Y4FeAl in C2/m by DFT-r2SCAN -> d(log moment)/d(log volume) 1.27, inverse volume compressibility 47.4 GPa
AlB2-type MnB2 by DFT-r2SCAN -> d(log moment)/d(log volume) 1.18, inverse volume compressibility 188 GPa [experimental value: bulk modulus 169.9 GPa (powder, X-ray diffraction in a diamond anvil cell)]
TiNi5 in Cmmm by DFT-r2SCAN -> d(log moment)/d(log volume) 3.65, inverse volume compressibility 209 GPa
Zr3CoAl3Ge2 in P-62m by DFT-r2SCAN -> d(log moment)/d(log volume) 1.13, inverse volume compressibility 130 GPa
AlGa2Ti6 in P-62m, hexagonal by DFT-r2SCAN -> d(log moment)/d(log volume) 4.04, inverse volume compressibility 113 GPa
CoMnTi2 in Fm-3m, cubic by DFT-r2SCAN -> d(log moment)/d(log volume) 4.79, inverse volume compressibility 185 GPa
InTi2Sc in Cmcm, orthorhombic by DFT-r2SCAN -> d(log moment)/d(log volume) 0.40, inverse volume compressibility 86.0 GPa
Sn6Ru4Ce in I-42m, tetragonal by DFT-r2SCAN -> d(log moment)/d(log volume) 2.57, inverse volume compressibility 127 GPa
IrTi4Hf in C2/m, monoclinic by DFT-r2SCAN -> d(log moment)/d(log volume) 2.55, inverse volume compressibility 141 GPa
CrRh6Zn5 in Cmmm by DFT-r2SCAN -> d(log moment)/d(log volume) 1.55, inverse volume compressibility 197 GPa
FeMnCuS4 in P4122, tetragonal by DFT-r2SCAN -> d(log moment)/d(log volume) 0.67, inverse volume compressibility 87.1 GPa
Ba2BiCu4O8 in Cmmm by DFT-r2SCAN -> d(log moment)/d(log volume) -0.17, inverse volume compressibility 112 GPa
WTiCa2O6 in P21/c, monoclinic by r2SCAN+U -> d(log moment)/d(log volume) 0.26, inverse volume compressibility 187 GPa
ZnRu4V3 in Pmmm, orthorhombic by DFT-r2SCAN -> d(log moment)/d(log volume) 20.0, inverse volume compressibility 247 GPa
PtRhCo2 in P4/mmm, tetragonal by DFT-r2SCAN -> d(log moment)/d(log volume) 0.33, inverse volume compressibility 226 GPa
LaMn2Si in R3m by DFT-r2SCAN -> d(log moment)/d(log volume) 0.83, inverse volume compressibility 66.5 GPa
Sc8RhZn2 in C2/m by DFT-r2SCAN -> d(log moment)/d(log volume) 1.35, inverse volume compressibility 72.8 GPa
PtNiFeV in I-4m2, tetragonal by DFT-r2SCAN -> d(log moment)/d(log volume) 1.40, inverse volume compressibility 196 GPa
Rh2Co3 in I4/mmm, tetragonal by DFT-r2SCAN -> d(log moment)/d(log volume) 0.54, inverse volume compressibility 221 GPa
TiCrMgS4 in Imma, orthorhombic by DFT-r2SCAN -> d(log moment)/d(log volume) 0.33, inverse volume compressibility 84.7 GPa
Pb2AlTi5 in I4/mcm, tetragonal by DFT-r2SCAN -> d(log moment)/d(log volume) 2.35, inverse volume compressibility 105 GPa
Mn2ZrC2 in P-3m1, trigonal by DFT-r2SCAN -> d(log moment)/d(log volume) 1.60, inverse volume compressibility 228 GPa
Ni8MnY3 in R3m, rhombohedral by DFT-r2SCAN -> d(log moment)/d(log volume) 0.72, inverse volume compressibility 134 GPa
Ni9Fe2Mo in P4/mmm, tetragonal by DFT-r2SCAN -> d(log moment)/d(log volume) 0.61, inverse volume compressibility 223 GPa
Nb2MnRh3 in Cmmm by DFT-r2SCAN -> d(log moment)/d(log volume) 1.37, inverse volume compressibility 204 GPa
Ga3Co4Zr in R-3m, rhombohedral by DFT-r2SCAN -> d(log moment)/d(log volume) 2.33, inverse volume compressibility 160 GPa
MnAu2Zn8 in Immm by DFT-r2SCAN -> d(log moment)/d(log volume) 0.70, inverse volume compressibility 96.5 GPa
VLaN2 in C2, monoclinic by DFT-r2SCAN -> d(log moment)/d(log volume) 1.95, inverse volume compressibility 136 GPa
AlFeMnCr in R3m, rhombohedral by DFT-r2SCAN -> d(log moment)/d(log volume) 1.48, inverse volume compressibility 103 GPa
Mn4As3 in C2/m, monoclinic by DFT-r2SCAN -> d(log moment)/d(log volume) 0.59, inverse volume compressibility 65.3 GPa
CuTi5 in Cmmm, orthorhombic by DFT-r2SCAN -> d(log moment)/d(log volume) 1.49, inverse volume compressibility 115 GPa
PdCoCa2N in P4/mmm, tetragonal by DFT-r2SCAN -> d(log moment)/d(log volume) 0.76, inverse volume compressibility 79.2 GPa